NaLi₂RhH₆ in P-3m1 by r2SCAN shifted to the HSE06 gap -> refractive index at 589 nm (across c) 1.83, refractive index at 589 nm (along c) 1.76
AsInPbCl₆ in P312, in the ScInPbCl₆ lattice by r2SCAN -> hole mass (harmonic mean over directions) 0.597 m_e
InIrSe₃ in C2/m by r2SCAN -> mean phonon frequency (In) 117 cm-1, mean phonon frequency (Ir) 143 cm-1, mean phonon frequency (Se) 172 cm-1
MgMnP2O7 in P-1 by r2SCAN+U -> bulk over shear modulus 2.05, longitudinal sound speed 7.60 km/s, transverse sound speed 4.13 km/s, mean sound speed 4.61 km/s, Debye temperature 617 K, minimum lattice thermal conductivity 1.8 W/(m K)
Ca2Ir2GaGe3 in Cm by r2SCAN -> states at the Fermi level 0.38 per eV per atom
orthorhombic CaTiO3 in Pnma, temperature: 300 by HSE06 -> lattice thermal conductivity along c at 300 K by the Boltzmann equation in HSE06 2.95 W/(m K); vs lab value: thermal conductivity = 4.06 W/(m K) (polycrystal, 95.2% dense, 320 K, less the electrons' part, laser flash)
L21 Ru₂TiGe by r2SCAN + spin-orbit coupling (remark: The undoped crystal's own electrons and holes change the coefficient by 10 μV/K or more up to 10¹⁹ per cm³ at 300 K, up to 10¹⁹ at 600 K and up to 10²⁰ at 900 K, and the second set's often at heavier doping and lower temperature too. Those values hang on the gap, and on giving electrons and holes the same relaxation time. HSE06 gives these bands a gap of 0.69 eV) -> undoped conductivity over relaxation time (300 K) 0.64 ×10¹⁸ per Ω m s, undoped conductivity over relaxation time (600 K) 3.3 ×10¹⁸ per Ω m s, undoped conductivity over relaxation time (900 K) 8.0 ×10¹⁸ per Ω m s
SrCrTeO₆ in P312 by r2SCAN -> bulk modulus 105 GPa
Ni₉RuAl₂ in P4/mmm by r2SCAN -> bulk modulus 204 GPa
Li₈N₂Te in I4₁md by GW (G0W0 from r2SCAN) -> calculated least direct gap 4.07 eV, quasiparticle weight at valence top 0.75, quasiparticle weight at conduction bottom 0.80, calculated band gap with spin-orbit coupling 3.92 eV, calculated least direct gap with spin-orbit coupling 4.03 eV
V2CSb in P63/mmc by r2SCAN -> nearest neighbours (V–C) 2.07 Å, nearest neighbours (V–Sb) 2.83 Å
SrI₂ (strontium iodide) in Pnma by r2SCAN+rVV10 -> rms displacement along one axis at 0 K (Sr) 0.049 Å, rms displacement along one axis at 0 K (I) 0.047 Å
MnSn2O2Br2 in C2/m by r2SCAN+U+rVV10 -> hole density of states mass 3.0 m_e, effective density of valence states at 300 K 1.3e+20 per cm³, distance to the next valence band of its spin 0.13 eV
Nb4Mo in I4/m by r2SCAN -> elastic constant (C16) -21.0 GPa
BaCa₈Mg₄ in I4/mmm by r2SCAN -> bulk modulus 20 GPa
Ba₂Sc₂(B₂O₅)(BO₃)₂ in C2/c by r2SCAN -> density 4.20 g/cm³, energy above competing phases 30 meV/atom, cohesive energy 6.72 eV/atom